Calculated properties

r2SCAN+rVV10 predicts that copper selenophosphate [I-42m, #121] has a shear modulus of 30 GPa and a Young's modulus of 80 GPa.

r2SCAN+rVV10 predicts that gallium bismide [Fmmm, #69] has a shear modulus of 6.7 GPa, a Young's modulus of 19.3 GPa, a Poisson ratio of 0.44, a density of 9.00 g/cm³, a hydrostatic bulk modulus of 53.6 GPa and a universal anisotropy index of 12.

r2SCAN+U predicts that VZnCsP6O18 [P1, #1] has a shear modulus of 24.8 GPa, a Young's modulus of 62.2 GPa, a Poisson ratio of 0.25, a density of 3.01 g/cm³, a hydrostatic bulk modulus of 38.2 GPa and a universal anisotropy index of 1.5.

DFT (r2SCAN) gives AuNi2Pr2 [Cmmm, #65] a shear modulus of 25 GPa and a Young's modulus of 69 GPa.

r2SCAN+rVV10 gives SnCa2Te3 [P-3m1, #164] a shear modulus of 26.6 GPa, a Young's modulus of 66.1 GPa, a Poisson ratio of 0.24, a density of 5.00 g/cm³, a hydrostatic bulk modulus of 42.8 GPa and a universal anisotropy index of 1.2.

r2SCAN+rVV10 predicts that BaAgAs [P-6m2] has a shear modulus of 31.7 GPa, a Young's modulus of 79.3 GPa, a Poisson ratio of 0.25, a density of 6.46 g/cm³, a hydrostatic bulk modulus of 52.1 GPa and a universal anisotropy index of 0.34.

DFT (r2SCAN) predicts that InPtNi2 [P4/mmm, #123] has a shear modulus of 76.4 GPa, a Young's modulus of 201 GPa, a Poisson ratio of 0.32, a density of 12.7 g/cm³, a hydrostatic bulk modulus of 183 GPa and a universal anisotropy index of 0.73.

r2SCAN+U gives VNbCa2O6 [P-1, #2] a shear modulus of 91.8 GPa, a Young's modulus of 235 GPa, a Poisson ratio of 0.28, a density of 4.54 g/cm³, a hydrostatic bulk modulus of 176 GPa and a universal anisotropy index of 0.18.

r2SCAN+rVV10 predicts that CaSn4Te5 [I4/mmm] has a shear modulus of 28.3 GPa, a Young's modulus of 70.2 GPa, a Poisson ratio of 0.24, a density of 6.00 g/cm³, a hydrostatic bulk modulus of 45.3 GPa and a universal anisotropy index of 2.5.

In the lab, SiC (R3m) shows a density of 3.218 g/cm³ (51R, 300 K). In the lab, SiC (phase not stated) shows a shear modulus of 169 GPa (296 K, listed among synthetic fibers), a Young's modulus of 470 GPa (whisker), a Poisson's ratio of 0.16 (ceramic, hot pressed) and a bulk modulus of 227 GPa. DFT (r2SCAN) predicts that 51R-SiC [R3m] has a shear modulus of 202 GPa, a Young's modulus of 468 GPa, a Poisson ratio of 0.16, a density of 3.22 g/cm³, a hydrostatic bulk modulus of 228 GPa and a universal anisotropy index of 0.12.

Experiment gives Zr2Ba3S7 (P42/mnm) a Young's modulus of 69 GPa (nanoindentation of a single crystal). r2SCAN+rVV10 gives Ruddlesden-Popper Zr2Ba3S7 [I4/mmm, #139] a shear modulus of 34.6 GPa, a Young's modulus of 88.5 GPa, a Poisson ratio of 0.28, a density of 4.26 g/cm³, a hydrostatic bulk modulus of 67.2 GPa and a universal anisotropy index of 0.57.

DFT (r2SCAN) predicts that La3NbO4Se2F2 [Pnma] has a shear modulus of 50.8 GPa, a Young's modulus of 131 GPa, a Poisson ratio of 0.29, a density of 6.18 g/cm³, a hydrostatic bulk modulus of 101 GPa and a universal anisotropy index of 0.31.

r2SCAN+rVV10 gives SrAu2Se2 [I41/amd] a shear modulus of 9.5 GPa, a Young's modulus of 26.3 GPa, a Poisson ratio of 0.39, a density of 8.13 g/cm³, a hydrostatic bulk modulus of 37.6 GPa and a universal anisotropy index of 7.9.

DFT (r2SCAN) predicts that IrRh2RuLa6 [R3, #146] has a shear modulus of 17.6 GPa, a Young's modulus of 47.5 GPa, a Poisson ratio of 0.35, a density of 7.54 g/cm³, a hydrostatic bulk modulus of 53.3 GPa and a universal anisotropy index of 0.14.

DFT (r2SCAN) gives PtZnAsO6 [P-31c, #163] a shear modulus of 66.1 GPa, a Young's modulus of 175 GPa, a Poisson ratio of 0.32, a density of 7.61 g/cm³, a hydrostatic bulk modulus of 150 GPa and a universal anisotropy index of 1.1.

DFT (r2SCAN) predicts that Ag4Sc5Y [P4/mmm, #123] has a shear modulus of 32.3 GPa, a Young's modulus of 84.3 GPa, a Poisson ratio of 0.31, a density of 5.71 g/cm³, a hydrostatic bulk modulus of 72.7 GPa and a universal anisotropy index of 0.44.